Simulation summary

Task: estimate the r2SCAN result for RhPtZn2 in Fm-3m, #225.
Answer: DOS at E_F 0.30 per eV per atom

Q: What does r2SCAN give for ZrTiCS in P63mc, #186?
A: The n(Zr 4d) per atom summed over filled states is 3.0, the n(Ti 3d) per atom summed over filled states is 2.8, the centre of gravity of the occupied Ti 3d states with respect to the Fermi energy is -3.09 eV, the n(C 2p) per atom summed over filled states is 3.4, the centre of gravity of the occupied C 2p states with respect to the Fermi energy is -3.55 eV and the n(S 3p) per atom summed over filled states is 4.6.

Q: What does r2SCAN give for MgPdGa6 in C2/m, #12?
A: The average QTAIM charge of Mg is 1.57 e, the average QTAIM charge of Pd is -1.09 e and the average QTAIM charge of Ga is -0.08 e.

Q: What does r2SCAN give for Mg16B144AsN15 in R3m, #160 (NM calculation)?
A: The calculated electronic band gap is 1.85 eV.

Q: What does PET-MAD-S 1.6 (machine-learned potential) give for ScF3 in P-3m1, #164?
A: The V/N is 12.0 Å³ per atom.
When ScF3 (Pm-3m) is measured, the volume is 16.15 Å³/atom (300 K, diffraction).

Task: estimate the r2SCAN result for Sc2CoZn in Fm-3m, #225.
Answer: average Bader volume per Sc atom 11.6 Å^3, average Bader volume per Co atom 23.0 Å^3 and average Bader volume per Zn atom 22.3 Å^3

Task: estimate the r2SCAN result for Ba2Pt4Zn3In in P-4m2, #115.
Answer: V_zz(Ba) -1.20 ×10²¹ V/m², barium electric field gradient (EFG) asymmetry parameter 0.34, absolute value of the nuclear quadrupole coupling constant of barium 6.86 MHz, highest Ba NQR frequency 3.50 MHz, V_zz(In) -0.49 ×10²¹ V/m² and indium electric field gradient (EFG) asymmetry parameter 0.00

Q: What does r2SCAN+rVV10 shifted to the HSE06 gap give for FrGdTe4 in P4/nbm, #125?
A: The RI at 589 nm (polarization ⊥ c) is 4.33 and the index of refraction for c-polarized light (589 nm) is 2.59.

Task: estimate the HSE06 with spin–orbit coupling result for mobile electrons in sodalite-type Sr4Al6O12Se.
Answer: (S²σ/τ)_max at room temperature 2.7 ×10¹⁰ W/(m K² s), (S²σ/τ)_max at T = 600 K 7.4 ×10¹⁰ W/(m K² s) and (S²σ/τ)_max at T = 900 K 13 ×10¹⁰ W/(m K² s)

Task: estimate the r2SCAN+rVV10 with HSE06 band edges result for a TiC(100)/Sr2In2O5(100) Schottky contact (remark: this method failed a lab check: a barrier's change between two metals on one substrate).
Answer: n-type SBH 1.78 eV and p-type SBH 0.52 eV

Task: estimate the r2SCAN result for CoRh2Ir2 in Immm, #71 (remark: metallic, and in good metals electrons carry most of the heat).
Answer: B/G 1.77, longitudinal wave speed c_L 5.68 km/s, v_t 3.22 km/s, average acoustic velocity 3.58 km/s, θ_D 449 K and theoretical minimum κ_L 1.2 W/m-K

Q: What does r2SCAN+rVV10 give for CuPd(110) on top of ζ-Fe2N-type Mo2C(111)?
A: The separation work is 3.35 J m⁻², the effective work of adhesion min(W_sep, 2γ_metal) is 3.35 J m⁻², the contact angle is 44.2 ° and the interface spacing is 1.58 angstrom.

Task: estimate the HSE06 result for ZnHfN2 in P3m1, #156.
Answer: calculated electronic band gap 3.36 eV

Q: What does r2SCAN+U give for Rb2Co(H2P2O7)2·2H2O in P-1?
A: The V/N is 12.0 Å³ per atom.

Task: estimate the r2SCAN result for Ho2Mn2Fe2Si2CN in C2/m (remark: 4f moments left out).
Answer: net spin moment 0.00 μ_B/atom

Task: estimate the r2SCAN result for ScCo6Al5 in Cmmm, #65.
Answer: V_zz(Sc) 0.33 ×10²¹ V/m², scandium electric field gradient (EFG) asymmetry parameter 0.42, absolute value of the nuclear quadrupole coupling constant of scandium 1.77 MHz and highest Sc NQR frequency 0.373 MHz

Q: What does r2SCAN give for neutral H at an interstitial site (H_i) in Sc2AgGa2 in P4/mbm, #127 (30-atom cell, chemical potentials of the pure elements)?
A: The defect formation energy is -0.39 eV.

Task: estimate the r2SCAN result for ordered Hf0.75Zr0.25Pd3 in P4/mmm, #123.
Answer: real part of the relative permittivity at 633 nm 34 and imaginary permittivity ε″ at 633 nm 29

Q: What does r2SCAN+U give for BaNiInO4 in P-1, #2?
A: The calculated electronic band gap is 0.43 eV.

Q: What does r2SCAN with spin–orbit coupling give for In5As3S3 in Pmm2, #25 (remark: The undoped crystal's own electrons and holes change the coefficient by 10 μV/K or more up to 10¹⁸ per cm³ at 900 K, and the second set's often at heavier doping and lower temperature too. Those values hang on the gap, and on giving electrons and holes the same relaxation time. r2SCAN usually makes a gap too narrow. HSE06 gives these bands a gap of 0.98 eV)?
A: The thermopower S (undoped, b direction, 600 K) is -639 uV/K, the thermopower S (undoped, b direction, 900 K) is -453 uV/K, the intrinsic Seebeck coefficient along the c axis at 600 K is -432 uV/K and the intrinsic Seebeck coefficient along the c axis at 900 K is -331 uV/K.

Q: What does r2SCAN+U+rVV10 give for Fe2InI6Cl2 in P1, #1?
A: The E_f is -0.50 eV atom⁻¹.

Q: What does r2SCAN give for Rb2Na(CO3)2 in R-3m, #166?
A: The absolute value of the nuclear quadrupole coupling constant of sodium is 1.52 MHz, the highest Na NQR frequency is 0.758 MHz, the V_zz(C) is 2.98 ×10²¹ V/m², the carbon electric field gradient (EFG) asymmetry parameter is 0.00, the V_zz(O) is 9.72 ×10²¹ V/m² and the oxygen electric field gradient (EFG) asymmetry parameter is 0.32.

Q: What does r2SCAN give for Sc7In3 in Immm, #71?
A: The magnetic polarization J is 0.19 T and the spin polarization P at the Fermi energy is 69 %.

Task: estimate the r2SCAN result for ZrNi5Si2 in Immm.
Answer: ω_p 3.01 eV, √⟨v_F²⟩ 2.63 ×10⁵ m/s, ρλ 16.6 ×10⁻¹⁶ Ω m², lowest Drude plasma frequency 2.52 eV, maximum Drude plasma frequency 3.32 eV and electrical resistivity times electron mean free path (ρ·λ) for transport along the best axis 14.0 ×10⁻¹⁶ Ω m²

Task: estimate the r2SCAN+rVV10 result for amorphous N39B38Si23 at 2.682 g/cm³ (remark: a learned potential made the glass).
Answer: E 231 GPa, avg. bond length 1.709 angstrom, energy of formation -0.591 eV atom⁻¹ and hydrostatic pressure 4.7 GPa

Q: What does v2-sregTM give for Ca4AsSbO in I4mm, #107?
A: The CBM effective mass is 0.27 m0.

Q: What does r2SCAN+rVV10 give for SrBi2S4 in R-3m, #166?
A: The d_NN(Bi–S) is 2.74 angstrom and the d_NN(Sr–S) is 2.95 angstrom.

Q: What does r2SCAN give for CrRh5Pt6 in Immm, #71?
A: The Cr 3d contribution to N(E_F) in states per eV per Cr atom is 1.09, the Rh 4d contribution to N(E_F) in states per eV per Rh atom is 1.53 and the Pt 5d contribution to N(E_F) in states per eV per Pt atom is 1.00.

Q: What does r2SCAN give for NaMgAs in P4/nmm, #129?
A: The elastic modulus c11 is 84.4 GPa, the elastic modulus c12 is 5.0 GPa, the elastic modulus c13 is 20.4 GPa, the elastic modulus c33 is 69.0 GPa, the elastic modulus c44 is 16.9 GPa and the elastic modulus c66 is 21.6 GPa.

Q: What does r2SCAN+rVV10 give for TaMoN(001)/GeSb2Te4(0001)?
A: The minimum atom–atom distance between film and substrate is 3.03 angstrom.

Task: estimate the r2SCAN result for Ba4BiInO8 in Cmmm, #65 (remark: has imaginary modes).
Answer: maximum polar-mode LO frequency ω_LO 637 cm⁻¹

Q: What does r2SCAN give for La2Al3Sn in Pmm2, #25?
A: The interband part of Im ε(ω) at a photon energy of 0.5 eV is 4.4, the interband part of Im ε(ω) at a photon energy of 0.75 eV is 6.3, the interband part of Im ε(ω) at a photon energy of 1 eV is 15, the interband part of Im ε(ω) at a photon energy of 1.25 eV is 29, the interband part of Im ε(ω) at a photon energy of 1.5 eV is 37 and the interband part of Im ε(ω) at a photon energy of 2 eV is 15.